KNdF4 (Pnma)
functional: r2SCAN0
ΔHf: -4.11 eV per atom

cubic SrVO3 (Pm-3m, no. 221)
functional: r2SCAN
magnetic moment: 0.20 μB/atom

C4H12CuN2O4 (P21/c, no. 14)
functional: r2SCAN+rVV10
hole mass 12° off the a-axis: 3.9 m_0
hole mass 12° off the ab-plane normal: 9.9 m_0
effective mass of holes in the b direction: 34 m_0

SrLaMnTaO6 (Pc)
functional: r2SCAN+U and HSE06
largest thickness-shear coupling k²: 0.6 %
maximum e31,f of a clamped film: 0.34 C/m²
largest energy harvesting figure of merit e31,f²/ε: 0.5 GPa

hexagonal close-packed Ni, -1.5% uniaxial strain along [0001]
functional: PBEsol
average volume per atom: 10.3 Å³ per atom
expt.: unstrained Ni (Fm-3m): volume 10.94 Å³/atom (diffraction)

MoFe4Pt (F-43m)
functional: r2SCAN
abs(m_spin) on Mo (SOC): 1.38 Bohr magnetons
abs(m_spin) on Fe (SOC): 2.58 Bohr magnetons
abs(m_spin) on Pt (SOC): 0.15 Bohr magnetons
net spin magnetisation including spin-orbit coupling: 8.53 μB per formula unit

AgGaI4 (I-4)
functional: r2SCAN
calculated minimum direct band gap: 2.83 eV

C4H4N8 (P21/c, no. 14)
functional: HSE06+D3(BJ)
calculated E_gap: 3.45 eV

La6As5F (C2/m)
functional: r2SCAN+rVV10
elastic constant C11: 115 GPa
elastic constant C12: 35.8 GPa
elastic constant C13: 47.1 GPa
elastic constant C22: 115 GPa
elastic constant C23: 47.3 GPa
elastic constant C33: 104 GPa

PdZn (C2/m)
functional: r2SCAN
ε″ (interband, 3 eV): 8.3
ε″ (interband, 5 eV): 6.4

amorphous hafnium-oxygen (33.3 at.% Hf and 66.7 at.% O), Cr-for-Hf substitution, mean over sites
functional: r2SCAN
remark: the same calculation in HSE06 failed its lab check; a learned potential made the glass
(1+/0) defect level above the top of the valence band: 1.07 eV
acceptor ionization energy (0/1-): 1.58 eV
(1-/2-) defect level above the top of the valence band: 3.35 eV
(2+/0) defect level above the top of the valence band: 0.71 eV
(1+/1-) defect level above the top of the valence band: 1.33 eV

X2-Lu2SiO5 (C2/c, no. 15), hole carriers
functional: HSE06 with spin–orbit coupling
thermoelectric power (TEP) at 600 K with doping of 1e+18 per cubic centimetre: 760 uV/K
thermoelectric power (TEP) at 600 K with doping of 1e+19 per cubic centimetre: 562 uV/K
thermoelectric power (TEP) at 600 K with doping of 1e+20 per cubic centimetre: 362 uV/K
thermoelectric power (TEP) at 600 K with doping of 1e+21 per cubic centimetre: 154 uV/K

AuAsTe (C2/c, no. 15)
functional: HISS
calculated minimum direct energy gap: 1.326 eV
mh* (harmonic average over directions): 0.287 m_0

Li3Mg2FeO6 (C2/m, no. 12)
functional: r2SCAN+U
mass per unit volume: 3.50 g cm⁻³
energy above the convex hull of competing phases: -3 meV per atom

BaAgSF (P4/nmm), S on F's site
functional: r2SCAN with HSE06 band edges
remark: further charges may be stable
zero-phonon transition energy for electron capture by the q = 0 defect: 1.77 eV
structural relaxation energy after a defect of charge 0 captures an electron: 0.45 eV
mean phonon energy ħω for electron capture at q = 0: 25 meV
lower bound on the electron–phonon coupling strength (Huang–Rhys S) for electron capture at defect charge 0: 17.7
classical ΔEb for nonradiative electron capture at charge 0: 0.98 eV
Eem (radiative e⁻ capture, initial charge 0): 1.32 eV

RhPtZnAl (P4mm)
functional: r2SCAN
reflectivity at 450 nm: 49 %
reflectivity at 550 nm: 51 %
reflectivity at 633 nm: 54 %
reflectivity at 650 nm: 55 %

MoGe (P213, no. 198)
functional: r2SCAN
unscreened Drude plasma energy: 3.75 eV
lowest-energy plasmon: 21.53 eV
solar energy absorption of an opaque layer: 47 %
daylight transmission at 10 nm thickness: 22 %
interband ε2 averaged over 800–2500 nm: 34

Br3F (Cmc21, no. 36), at 4 GPa
functional: DD-r2SCANH
calculated minimum direct energy gap: 3.317 eV

HgP2 (P43212, no. 96), C-for-P substitution, site 8b at 0.02 0.02 0.63, in the growth that favours it most
functional: r2SCAN with HSE06 band edges
remark: further charges may be stable
formation energy (charge +1, Fermi level at VBM): 2.90 eV
formation energy (charge -1, Fermi level at VBM): 3.15 eV

RhPSe (P213)
functional: r2SCAN
lowest optical phonon frequency at Γ (imaginary shown as negative): 146.2 cm^-1

ordered PbS0.5Te0.5 (R3m, no. 160), Cu-for-Pb substitution (7-fold site), 1 in 14
functional: r2SCAN
lattice parameter a: 4.273 Å
cell length c: 24.02 Å
average distance from the dopant site to its 7 nearest neighbors: 3.263 Å
relative change in volume per atom: -1.427 %

Ti8VBi2 (C2/m, no. 12)
functional: r2SCAN
DOS at EF: 0.62 per eV per atom

Zr2Al (I4/mcm, no. 140), on the lattice of Zr2Si
functional: PBEsol
density of states within about 0.2 eV of the Fermi energy: 0.996 states/eV per atom

V3Sb(PO4)6 (P1, no. 1)
functional: r2SCAN
effective DOS Nv (T = 300 K): 7.3e+20 per cm³
energy separation to the next valence band of the same spin: 0.04 eV
energy offset to the valence-band maximum of the other spin channel: 1.58 eV

Tl6Se2S (C2/m, no. 12)
functional: r2SCAN+rVV10
density of states effective mass of holes: 0.74 m_0
effective DOS Nv (T = 300 K): 1.6e+19 per cm³
splitting of the top two valence bands: 0.22 eV

LaYMg6 (R-3m, no. 166)
functional: r2SCAN
ρλ figure of merit along the worst transport axis: 20.2 ×10⁻¹⁶ Ω m²

ZrPtAg (I4mm)
functional: r2SCAN
wavelength of the dip in reflectivity: 410 nm
reflectivity at the bottom of the spectral dip: 35 %

orthorhombic hafnium monosilicide (110)/tetragonal Ba2ZrO4(001)
functional: r2SCAN+rVV10
d_min (film–substrate): 1.97 Å
interface dipole potential: 2.79 eV

Ac2Ni2Se (R-3m)
functional: r2SCAN+rVV10
average QTAIM charge of Ac: 1.64 e
average QTAIM charge of Ni: -0.92 e
average QTAIM charge of Se: -1.44 e

ordered Mg0.2Zn0.8S (Pmn21, no. 31), ion: Mn2+
functional: a hybrid's calculation of manganese's light (HSE06 ΔSCF on r2SCAN+U's structure, scaled to measurement)
photon energy of Mn(II) emission: 1.73 eV

Ba2YTaO6 (I4/m, no. 87), O-site vacancy, site 4e at 0 0 0.26
functional: r2SCAN with HSE06 band edges
remark: further charges may be stable
zero-phonon line (ZPL) for hole capture at q = +1: 3.50 eV
⟨ħω⟩ (h⁺ capture, initial q = +1): 51 meV
emission peak energy for radiative hole capture in charge state +1: 2.54 eV

cubic aluminum arsenide (110)/tetragonal zinc silicon arsenide (110) heterointerface, lattice match 3
functional: HSE06
remark: this method missed its lab check
VBO (AlAs − ZnSiAs2): -0.28 eV
CBO (AlAs − ZnSiAs2): 0.00 eV